First-principles data

r2SCAN with HSE06 band edges run on a-HfO2/PbPt interface (remark: a learned potential made the glass; doubtful) finished: E_F − E_v at the interface = 3.643 eV
DFT (r2SCAN) run on La3Au8Ge3 in C2/m finished: density of states at the Fermi energy including spin-orbit interaction = 0.38 per eV per atom
DFT (r2SCAN) run on CePaVO6 in P-31c finished: net magnetization = 0.18 T, spin polarisation P(E_F) = 100 %
DFT (r2SCAN) run on Ni3Zn3Ge in #166 finished: reflection dip wavelength λ_dip = 400 nm, reflectivity at the dip wavelength = 28 %
DFT (r2SCAN) run on SrZrN2 in P4/nmm finished: strongest IR peak position = 446 1/cm, band strength A of the most intense IR absorption = 3488 km/mol, ΣI_IR = 6035 km/mol, highest infrared-active longitudinal optical mode frequency = 769 1/cm
r2SCAN+U+rVV10 run on LiTi3Cl8 in #8 finished: atomic volume = 22.1 Å3/atom
hybrid DFT (HSE06) run on CsRbMg2Cl6 in Fm-3m (remark: doubtful: it includes the strain energy of another functional's geometry) finished: energy of mixing ΔE_mix (reference states: RbMgCl3 and CsMgCl3, both in space group Pm-3m) = 1.130 meV per atom
DFT (PBEsol) run on SrMg2Pt in Cmcm finished: enthalpy of formation = -0.58 eV per atom
r2SCAN+U+rVV10 run on K2CoBr6 in R-3m finished: electric field gradient asymmetry η at the bromine nucleus = 0.04, Br NQCC (absolute value) = 286 MHz, highest Br NQR frequency = 143 MHz
DFT (r2SCAN) run on Y2PtGe in #11 finished: ⟨ε_2^inter⟩ (800–2500 nm) = 27
DFT (PBEsol) run on ZnBi2F8 in #12 finished: minimum optical phonon frequency ω_min at the Γ point (imaginary modes negative) = 76.48 1/cm
DFT (r2SCAN) run on Yb2Te4SO14 in #2 finished: atomic volume = 14.2 Å3/atom [experiment: volume = 13.84 Å³/atom (100 K, diffraction)]